Computed values

HSE06 predicts that X2-LSO has a theoretical smallest direct band-gap energy Eg,dir of 6.25 eV. As measured, Lu2SiO5 (C2/c) has an optical gap of 6.6 eV (8 K).

HISS predicts that rhombohedral lithium tantalum oxide Li7TaO6 (R3) ((0001) plane strained biaxially by +2.4%) has a theoretical bandgap energy of 6.87 eV.

r2SCAN+rVV10 predicts that monoclinic thallium cadmium indium chloride TlCd2InCl6 (C2/c) has an E_f of -1.24 eV/atom.

r2SCAN predicts that rhombohedral K2GeI6O18 (R-3) (for T = 600 K) has a 3rd-order/2nd-order force ratio in percent for thermal displacements with classical statistics of 22, a percentage share of four-phonon interactions in the scattering of heat-conducting phonons of 13 and a percentage of κ_lat carried by phonon coherences of 47.

r2SCAN predicts that a (2 0 -1) slab of monoclinic CuGeSiP3 (Cm) (P termination above Cu and, on the other side, Ge termination above P) has a mean surface energy γ of 0.83 J/m² and a mean direction-averaged surface stress (tensile positive) of 1.4 N/m.

r2SCAN predicts that tetragonal intermetallic Y4Mg3Ni (P4/mmm) has a L* of 75, a redness (a*) of 1, a b* (CIELAB color) of 1 and a C* (CIELAB color) of 2.

r2SCAN gives orthorhombic copper diselenide a density ρ of 6.26 g/cc, a decomposition energy (negative if stable) of 2 meV atom⁻¹, a cohesive energy Ec of 3.12 eV/atom and a N(EF) of 0.47 per eV per atom.

r2SCAN predicts that tetragonal lanthanum nickel germanide LaNi9Ge2 (I41/amd) has a Ge quadrupolar coupling constant CQ (absolute value) of 30.8 MHz and a frequency of the uppermost Ge NQR line of 5.11 MHz.

r2SCAN gives orthorhombic intermetallic SrCaSn3 (Cmcm) a spectral width of the hyperbolic regime of 0.00 eV and a mean imaginary part of the interband dielectric function from 800 to 2500 nm of 21.

r2SCAN gives Ba3Sc2F12 (P4/mbm) a lattice thermal conductivity along the most conductive direction at room temperature (BTE, r2SCAN) of 2.05 W/m-K.

r2SCAN predicts that orthorhombic tantalum palladium sulfide Ta2Pd3S8 (Pbam) (for T = 600 K) has a median vg of heat-carrying phonons along the direction of lowest κ of 1.3 km s⁻¹ and a median lifetime of phonons carrying heat along the worst-conducting direction of 37 ps.

HSE06 with spin–orbit coupling predicts that the AlGaAs (Al fraction 0.5625)/GaPSb (Sb fraction 0.4375) interface, pseudomorphic on GaAs(001) has a ΔEc (GaP0.5625Sb0.4375 relative to Al0.5625Ga0.4375As) of 0.0320 eV, a ΔEv (Al0.5625Ga0.4375As relative to GaP0.5625Sb0.4375) of -0.645 eV, a theoretical Eg(Al0.5625Ga0.4375As) of 1.96 eV and a theoretical Eg(GaP0.5625Sb0.4375) of 1.34 eV.

r2SCAN gives orthorhombic intermetallic Mn4FeCo3 (Immm) a single-crystal elastic constant C11 of 218 GPa, a single-crystal elastic constant C12 of 112 GPa, a single-crystal elastic constant C13 of 117 GPa, a single-crystal elastic constant C22 of 292 GPa, a single-crystal elastic constant C23 of 47.1 GPa and a single-crystal elastic constant C33 of 293 GPa.

r2SCAN gives tetragonal intermetallic BaSr2In (P4mm) an E_f of -0.30 eV/atom.

HSE06 gives the random-alloy phase of (Zn0.1Mg0.9)2PN3 (Cmc21) a theoretical bandgap energy of 4.92 eV.

r2SCAN+rVV10 predicts that the (100) surface of Li4CdIn3 (P-4m2) has a γ_surf of 0.85 J/m².

r2SCAN+rVV10 predicts that triclinic C16H28N10NiO10 (P-1) has a separation of the two highest valence bands in the VBM spin channel of 0.35 eV and a separation of the valence-band edges of the two spin channels of 0.11 eV.

r2SCAN+rVV10 predicts that rhombohedral rubidium gallium aluminum chloride RbGaAl2Cl8 (R-3) has a me* of 0.76 m₀.

r2SCAN gives tetragonal intermetallic CrCo3Ir12 (P4/mmm) a magnetization M of 0.09 μ_B/atom.

r2SCAN predicts that orthorhombic intermetallic YNi2Sn (Pmma) has a volume-normalised absorption cross-section of a small spherical particle in water over 400–700 nm of 20 μm²/μm³ and a volume-normalised absorption cross-section of a small spherical particle in water over 700–1350 nm of 5.3 μm²/μm³.

HSE06 predicts that Tl2PbSn (P4mm) has a theoretical bandgap energy of 0.00 eV.

r2SCAN gives Li6CuB4O10 (P-1) a me* of 29.00 m₀.

r2SCAN predicts that monoclinic palladium gold selenide PdAuSe4 (P2/m) has a N(EF) including spin-orbit coupling of 0.44 per eV per atom.

r2SCAN predicts that tetragonal magnesium orthotitanate has an E_f of -3.16 eV/atom. Measurements on Mg2TiO4 (Fd-3m) find a formation enthalpy of -2164 kJ/mol (298 K).

r2SCAN+U gives tetragonal chromium(II) oxide (P42/mmc) a current spin polarization along the optimal direction of 0.00 %, a maximal altermagnetic spin-splitting energy of 0.00 eV, an average altermagnetic spin splitting of 0.000 eV and a stabilization energy of the best altermagnetic state over the best non-altermagnetic state of -226.0 meV per magnetic atom.

r2SCAN gives NiAs-type PtSn (P63/mmc) a zz component of the Sn electric-field-gradient tensor in its principal axis system of 5.97 ×10²¹ V/m² and an electric field gradient asymmetry η at the tin nucleus of 0.00.

r2SCAN gives a (0001) slab of hexagonal scandium zirconium oxide Sc2ZrO (P63/mmc) (a half layer of O termination above Sc) a vacuum work function of 3.89 eV.

PBEsol gives monoclinic lithium peroxide (C2/m) a lowest zone-center optical phonon frequency (negative if imaginary) of 215.9 cm^-1, a κl,avg (300 K) of 11.84 W/m-K and an orientation-averaged phonon thermal conductivity at room temperature for isotopically pure material of 11.93 W/m-K.

r2SCAN with HSE06 band edges predicts that a C dopant on a P site in triclinic barium phosphide BaP8 (P-1) (Wyckoff position 2i (0.1, 0.73, 0.96), at the chemical potential limit that most favours the defect) has a formation energy (EF = Eg/2) of 1.68 eV.

r2SCAN gives monoclinic thallium lead oxide Tl2Pb3O4 (C2/c) a modulus of rigidity (G) of 8 GPa and a Young's modulus of elasticity of 21 GPa.

r2SCAN gives SrPd4O8 (R-3m) (at 300 K) a κL,a of 11 W/m-K, a phonon thermal conductivity along b of 11 W/m-K and a c-axis phonon thermal conductivity kph of 3.9 W/m-K.

r2SCAN+U predicts that orthorhombic Ba2CoSe2O6Cl2 (Pnnm) has a zz component of the Ba electric-field-gradient tensor in its principal axis system of 7.19 ×10²¹ V/m², an electric field gradient asymmetry η at the barium nucleus of 0.85, a Ba quadrupolar coupling constant CQ (absolute value) of 41.0 MHz, a frequency of the uppermost Ba NQR line of 22.9 MHz, a zz component of the Co electric-field-gradient tensor in its principal axis system of -8.19 ×10²¹ V/m² and an electric field gradient asymmetry η at the cobalt nucleus of 0.95.